Computed values

| crystal | space group | system | measured | functional | remark | result |
|---|---|---|---|---|---|---|
| orthorhombic IrGe | #62 | - | - | optB86b-vdW | - | DOS near EF (about ±0.4 eV) 0.528 states/eV per atom |
| orthorhombic ScFe2GeC | #63 | - | - | DFT-r2SCAN | - | second-order elastic constant C44 61.3 GPa; second-order elastic constant C55 96.9 GPa; second-order elastic constant C66 55.2 GPa |
| monoclinic K2AgCuCl6 | #12 | - | - | r²SCAN+U+rVV10 | - | DOS at the Fermi level 0.13 per eV per atom |
| monoclinic CsSrZnCl5 | #15 | - | - | r²SCAN+rVV10 shifted to the HSE06 gap | - | refractive index in the long-wavelength limit 1.62; high-frequency dielectric constant ε∞ 2.61; refractive index at 589 nm 1.64; static electronic birefringence 0.016; Δn(589 nm) 0.017; νd 47 |
| monoclinic Cu2CdGeTe3Se | #8 | - | - | r²SCAN with spin–orbit coupling | The undoped crystal's own electrons and holes change the coefficient by 10 μV/K or more up to 10¹⁹ per cm³ at 300 K, up to 10²⁰ at 600 K and up to 10²⁰ at 900 K, and the second set's often at heavier doping and lower temperature too. Those values, of which some even have their sign reversed, hang on the gap, and on giving electrons and holes the same relaxation time. r2SCAN usually makes a gap too narrow. HSE06 gives these bands a gap of 0.52 eV | largest principal value of the undoped σ/τ tensor at 300 K 0.57 ×10¹⁸ per Ω m s; largest principal value of the undoped σ/τ tensor at 600 K 2.0 ×10¹⁸ per Ω m s; largest principal value of the undoped σ/τ tensor at 900 K 4.3 ×10¹⁸ per Ω m s; second-highest principal conductivity over scattering time at 300 K without doping 0.40 ×10¹⁸ per Ω m s; second-highest principal conductivity over scattering time at 600 K without doping 1.6 ×10¹⁸ per Ω m s; second-highest principal conductivity over scattering time at 900 K without doping 3.4 ×10¹⁸ per Ω m s |
| orthorhombic C2H8NO3P | #19 | - | - | r²SCAN+rVV10 | - | O 2p orbital occupancy per atom 5.0; centroid of the occupied O 2p PDOS (E_VBM = 0) -2.26 eV; N 2p orbital occupancy per atom 4.0; centroid of the occupied N 2p PDOS (E_VBM = 0) -6.24 eV |
| rhombohedral HfTa(PO4)3 | #161 | - | - | DFT-r2SCAN | signs depend on the cell's orientation | Pockels tensor component r33 (electronic part) 0.64 pm/V; Pockels tensor component r22 (electronic part) -0.34 pm/V; Pockels tensor component r13 (electronic part) -0.20 pm/V; Pockels tensor component r51 (electronic part) -0.21 pm/V |
| monoclinic Zn3Sn3Se2Te4 | #12 | - | - | TM | doubtful: it includes the strain energy of another functional's geometry | formation enthalpy -0.27 eV atom⁻¹ |
| orthorhombic V7Al | #65 | - | - | BLYP | - | DOS near EF (about ±0.2 eV) 1.206 states/eV per atom |
| trigonal V8Al4CN3 | #164 | - | - | DFT-r2SCAN | - | average QTAIM atomic volume of V 10.5 Å3; average QTAIM atomic volume of Al 15.9 Å3; average QTAIM atomic volume of C 10.1 Å3; average QTAIM atomic volume of N 9.5 Å3 |
| orthorhombic La3SbP2 | #71 | - | - | r²SCAN+rVV10 | - | La 5d orbital occupancy per atom 1.9; La 4f orbital occupancy per atom 0.2; lanthanum 4f band centre (filled states only, Fermi level at zero) -1.21 eV; Sb 5s orbital occupancy per atom 1.5; antimony 5s band centre (filled states only, Fermi level at zero) -8.30 eV; Sb 5p orbital occupancy per atom 3.8 |
| orthorhombic CaSnO3 | - | - | volume = 12.42 Å³/atom (diffraction) | DFT-r2SCAN | - | atomic volume 12.4 Å3/atom |
| orthorhombic La3YGe2 | #71 | - | - | DFT-r2SCAN | - | closest Y–Ge contact distance 3.13 Å; closest La–Ge contact distance 3.17 Å |
| hexagonal Hf6MnSn2 | #189 | - | - | DFT-r2SCAN | - | size of the spin moment per manganese atom with spin-orbit interaction included 2.61 Bohr magnetons; total spin mag. moment incl. SO coupling 2.65 μB per formula unit |
| chalcopyrite Ga2AsP | I-42d | Ga vacancy | - | r²SCAN with HSE06 band edges | further charges may be stable | number of unpaired electrons (q = +1) 0.00; number of unpaired electrons (q = -1) 2; number of unpaired electrons (q = -2) 1; number of unpaired electrons (q = -3) 0.00 |
| orthorhombic BaSrCdAs2 | #36 | -2% (001) biaxial strain | - | PET-OMat-S (machine-learned potential) | - | strain energy per atom 6.089 meV atom⁻¹; average in-plane stress (σxx + σyy)/2 (tensile > 0) -1.592 GPa |